With HSE06+D3, we obtain for monoclinic HfSeS₂ (Pm) a net magnetic moment μ of 0.0 μB per atom.

Calculations on rhombohedral Pb₃I₂Cl₄ (R-3m) with HSE06 hybrid DFT yield a calculated Eg^dir of 3.29 eV.

In experiments on As (grey amorphous), the band gap is 1.2 eV (300 K). With AM05, we obtain for gray As a calculated energy band gap of 0.0 eV.

With GGA-PBEsol, we obtain for CaNi2Si2 (I4/mmm) a second-order elastic constant C33 of 185.5 GPa, a second-order elastic constant C44 of 67.76 GPa, a Poisson's ratio (Voigt–Reuss–Hill average) of 0.284, a polycrystalline longitudinal sound velocity of 6.370 km/s, an aggregate shear-wave velocity VS of 3.499 km/s and a Debye temperature ΘD from the average sound velocity of 471.7 K.

With GGA-PBE, we obtain for MnFe4CoSi4 (Cm) a calculated density of 6.97 g/cm^3, a formation energy ΔEcp relative to the most competing phases of 19 meV/atom, a cohesive energy Ec of 5.12 eV atom⁻¹ and a Fermi-level density of states of 0.41 per eV per atom.

Calculations on rhombohedral CaCS₃ (R-3c) with GGA-PBEsol yield an electron effective mass m* of 0.84 m₀.

Calculations on cubic Hf₂ReAu (Fm-3m) with r2SCAN+rVV10 yield an E_form of -0.4 eV atom⁻¹.

With r2SCAN+rVV10, we obtain for orthorhombic CaBiO₂Cl (Cmcm) a calculated density of 5.78 g/cm^3, a formation energy ΔEcp relative to the most competing phases of 16 meV/atom and a cohesive energy Ec of 4.63 eV atom⁻¹.

With r2SCAN meta-GGA, we obtain for orthorhombic Tl₂SnS₂ (Fddd) a calculated density of 6.53 g/cm^3, a formation energy ΔEcp relative to the most competing phases of 30 meV/atom and a cohesive energy Ec of 3.11 eV atom⁻¹.

With r2SCAN meta-GGA, we obtain for NaBaLuF6 (P312) a total (electronic + ionic) dielectric constant of 8.

With GGA-PBEsol, we obtain for BaCaMg4P4 (P2/m) (+1% biaxial strain in the (100) plane) a hole conductivity effective mass (directional harmonic mean) of 0.330 m₀, an E(ε) − E(0) of 1.724 meV/atom and a direction-averaged in-plane stress σip (positive for tension) of 1.224 GPa.

Experiment gives K (Im-3m) a plasma energy of 3.94 eV (from optical plasma edge, core polarisation neglected). Calculations on body-centered cubic K with GGA-PBEsol yield a DOS within ~0.2 eV of EF of 0.735 states/eV per atom, a mean carrier speed at the Fermi energy of 8.368 10⁵ m/s, a ħω_p (directional average) of 4.224 eV and a ρ × λ (directional average) of 21.82 10⁻¹⁶ Ω m².

With GGA-PBEsol, we obtain for Sr2Hf(CN2)4 (Pmna) an E_form of -0.7 eV atom⁻¹.

As measured, TiO2 (P42/mnm) has an electronic permittivity of 7.33 (rutile, low temperature) and a refractive index of 2.9 (rutile, larger of the two principal indices). Calculations on rutile TiO2 (P42/mnm) with GGA-PBE yield an orientationally averaged electronic relative permittivity εr,∞ of 7.927 and a directionally averaged long-wavelength refractive index of 2.815.

With r2SCAN+rVV10, we obtain for the (100) surface of In5PAs4 (I-4) (4.8 Å film) (remark: doubtful: it includes the strain energy of another functional's geometry) a surface energy γ of 1.1 J/m2.

With r2SCAN meta-GGA, we obtain for monoclinic Ca₃N₂ (C2/m) a volume of 17 Å^3/atom.

With PBE+D3(BJ), we obtain for a sheet of GaSe (P-6m2) (4 layers) a cleavage energy Ecl of 0.3 J/m2.

With Tersoff (force field), we obtain for rhombohedral GeSi₃ (R3m) (ε_biax = +2% in the (0001) plane) an E(ε) − E(0) of 10.37 meV/atom and a direction-averaged in-plane stress σip (positive for tension) of 3.915 GPa.

With PBE+D3, we obtain for monoclinic InGaAlAs₃ (Cm) a calculated min. direct gap of 0.403 eV.

With GGA-PBEsol, we obtain for rhombohedral LuAlO₃ (R3c) a volume of 10 Å^3/atom.

With PET-OMat-S (machine-learned potential), we obtain for AlTiC2 (R-3m) a lowest zone-centre optic mode frequency (negative when imaginary) of 214.8 cm-1.

With r2SCAN meta-GGA, we obtain for monoclinic Rb₄Cu₅O₁₀ (C2/m) an E_form of -1.0 eV atom⁻¹.

With G0W0@r2SCAN (with r2SCAN's spin-orbit coupling added), we obtain for monoclinic Rb₂MgSiS₄ (C2) a calculated direct QP gap (G₀W₀+SOC) of 5.39 eV and a calculated Eg,dir − Eg (G0W0+SOC) of 0.00 eV.

Calculations on hexagonal Pt₂InPb₂ (P6₃/mmc) with r2SCAN meta-GGA yield a shear modulus μ of 27 GPa and a Young's modulus of 74 GPa.

In the lab, unstrained CdTe (F-43m) shows a thermal conductivity of 7.5 W/(m K) (300 K) and a thermal conductivity of 6.2 W/(m K). In the lab, unstrained CdTe (cubic, F-43m) shows a thermal conductivity of 6.3 W/(m K) (300 K). With GGA-PBEsol, we obtain for CdTe (ε_biax = +2.25% in the (111) plane) a lowest zone-centre optic mode frequency (negative when imaginary) of 134.1 cm-1, a Tr(κL)/3 at 300 K of 6.073 W/m-K, a basal-plane (⊥ c) lattice thermal conductivity at T = 300 K of 6.032 W/m-K, a c-axis lattice thermal conductivity at 300 K of 6.154 W/m-K and a direction-averaged lattice contribution to the thermal conductivity at 300 K with every element isotopically pure of 6.188 W/m-K.

In the lab, CoGeO3 (C2/c) shows an ordered moment of 4.39 μB (single crystal, for Co, 3 K, single-crystal neutron diffraction). Calculations on CoGeO3 (P-31c) with r2SCAN+U yield a maximum atomic magnetic moment μ_max of 2.57 μB, a μ_0M_s of 0.00 T and a lowest energy among non-FM spin configurations, referenced to FM of -5 meV per magnetic atom.

Calculations on rhombohedral Li₄ZnP₂ (R3m) with PBEsol, quasi-harmonic to first order yield an average linear thermal expansion coefficient at 300 K (PBEsol) of 26.9 10⁻⁶/K, a mode-averaged Grüneisen parameter at 300 K calculated with the PBEsol functional of 1.63 and a PBEsol thermal pressure coefficient at 300 K of 4.09 MPa/K.

Calculations on tetragonal GaAlP₂ (P-4m2) with GGA-PBEsol (remark: doubtful) yield an electron effective mass m* of 0.34 m₀.

In experiments on unstrained Pt (face-centered cubic, Fm-3m), the resistivity is 10.6 μΩ cm. Calculations on Pt (Fm-3m) (+4.5% uniaxial strain along [110]) with GGA-PBEsol (remark: doubtful) yield a room-temperature resistivity of 8 μΩ·cm.

With GGA-PBE, we obtain for Ti3W2SiC4 (P63/mmc) (no spin) an E_form of -0.5 eV atom⁻¹.

Calculations on LaMnSi3 (I4mm) (double counting: fixed, kelvin: 600) with PBEsol+DMFT at 600 K with a fixed double counting, paramagnetic yield a calculated paramagnetic-phase band gap from dynamical mean-field theory of 0.0 eV, an effective mass enhancement from dynamical mean-field theory of 1.8, a DMFT-calculated electronic heat capacity coefficient per f.u. of 12.9 mJ/(mol K²), a long-time μ_loc (DMFT) of 1.0 μB and an instantaneous local moment (DFT+DMFT) of 2.20 μB.

Calculations on triclinic La₅Fe₃O₁₂ (P1) with GGA-PBE yield a calculated density of 6.21 g/cm^3, a formation energy ΔEcp relative to the most competing phases of 105 meV/atom and a cohesive energy Ec of 6.23 eV atom⁻¹.